At the CHGNet 0.3.0 (machine-learned potential) level, SnCuU [P6_3/mmc, #194] ((0001) plane strained biaxially by +2%) shows a mean atomic volume of 19.7 A^3/atom.

At the PET-OMat-S (machine-learned potential) level, Ga3InCo2Y4 [Cm, #8] shows a formation enthalpy of -0.49 eV atom⁻¹.

At the HSE level, RhTl5O4 [C2/m, #12] shows a computed Eg^SOC of 0.00 eV.

According to AM05, PbMnWO6 [P312] (spins up-up-down-down) has a magnetic moment per atom of 0.00 μ_B/atom.

At the DD-RSH-CAM level, C7H4Cl2Se [P2_1/m, #11] shows a computed electronic band gap of 2.61 eV.

At the r²SCAN level, Zr2As [I4/mmm, #139] (remark: without LO-TO splitting) shows a top zone-centre optical mode of 280 cm^-1.

At the HSE level, a two-dimensional crystal of InScTe3 [Cmc2_1, #36] (1-layer) shows a surface ionization energy of 5.65 eV.

At the r2SCAN+rVV10 with HSE06 band edges level, cubic SnTe(110) on top of ilmenite-type CaSnO3(10-14) shows a VBM of SnTe relative to CaSnO3 of 3.51 eV and a CBM of SnTe relative to CaSnO3 of -1.04 eV.

According to r²SCAN, Sn2AgPd8 [Immm, #71] has a palladium 4d density of states at the Fermi energy per eV per palladium atom of 0.23, a silver 4d density of states at the Fermi energy per eV per silver atom of 0.093, a tin 5s density of states at the Fermi energy per eV per tin atom of 0.087 and a tin 5p density of states at the Fermi energy per eV per tin atom of 0.35.

At the r2SCAN0 level, MnSiO3 [P21/c] shows a formation enthalpy of -2.77 eV atom⁻¹. Experimentally, MnSiO3 (rhodonite, P-1) has a formation enthalpy of -1320.9 kJ/mol (298.15 K).

According to GGA-PBEsol, WTa8 [I4/mmm, #139] has a formation enthalpy of -0.02 eV atom⁻¹.

According to HSE, γ-magnesium orthogermanate has a mean atomic volume of 10.0 A^3/atom. Measurements on Mg2GeO4 (Fd-3m) find a volume of 10.01 Å³/atom (diffraction).